DFT results

| crystal | symmetry | case | functional | calculated band gap [eV] | experimental value |
|---|---|---|---|---|---|
| monoclinic Fr₄CoO₄ | C2/m | - | HSE | 2.46 | - |
| Na2(BrO3)(ClO3) | P21 | - | r²SCAN | 5.32 | - |
| tetragonal Nb₅In₂ | I4/mmm | - | r2SCAN+rVV10 | 0.00 | - |
| cubic cobalt monogermanide | - | (001)-plane biaxial strain: -2.4% | HSE | 0.00 | unstrained CoGe (P213): band gap = 0 eV (metallic, no gap) |
| CaMgPd2Ge2 | P-3m1 | - | HSE | 0.00 | - |
| K2TeBr6 | I4/m | - | HSE | 2.90 | K2TeBr6 (P21/c): optical gap = 2.17 eV (optical) |
| tetragonal Nb₂VRh | P4/mmm | - | HSE | 0.00 | - |
| monoclinic Ti₂Ta₂Se₇Te | Pm | - | DFT-LDA | 0.00 | - |
| Te3P4 | R-3m | on the lattice of Te3As4 | r2SCAN+D3(BJ) | 0.00 | - |
| triclinic Te₁₇Se₁₂ | P1 | - | r2SCAN+rVV10 | 0.67 | - |
| orthorhombic SrTiSi₂O₇ | Cmcm | - | evGW0@r2SCAN | 7.60 | - |
| trigonal Mg₃Cd₃S₄Se₂ | P3m1 | (0001)-plane biaxial strain: -1.5% | HSE | 2.30 | - |
| orthorhombic Zn₂BeO₃ | Cmc2₁ | - | HSE06+D3 | 4.03 | - |
| Zr2CuSb3 | P-4m2 | - | HSE | 0.00 | - |
| orthorhombic HfTiBi | Pnma | (100) surface plane, thickness t = 10.9 Å | HSE | 0.00 | - |
| Ba2HgS5 | Pnma | on the r2SCAN+rVV10 structure | evGW0 | 3.49 | - |
| trigonal K₂NaCl₃ | P3̄m1 | - | HSE | 6.54 | - |
| rhombohedral ordered Si₀.₃₇₅Ge₀.₆₂₅ | R3m | under biaxial strain of +3% in the (0001) plane, other dimensions fixed | B3PW91 | 1.00 | - |
| orthorhombic Fe₂CoAl₂Ga₂ | Fmmm | under biaxial strain of -4.5% in the (001) plane, other dimensions fixed | HSE | 0.00 | - |
| BaB2O4 | R3c | - | HSE | 6.54 | band gap = 6.2 eV (direct) |
| HfZr2TiO8 | Pm | +2% biaxial strain in the (001) plane | DSH | 7.09 | - |
| zinc telluride | - | applied [001]–[110] shear of +2.25% | LDA (VWN) | 0.92 | unstrained ZnTe (F-43m): band gap = 2.3 eV (300 K) |
| Cs2Ca2Br5Cl | Amm2 | - | r²SCAN | 5.34 | - |
| La2RhCu3As4 | P-4m2 | - | HSE | 0.00 | - |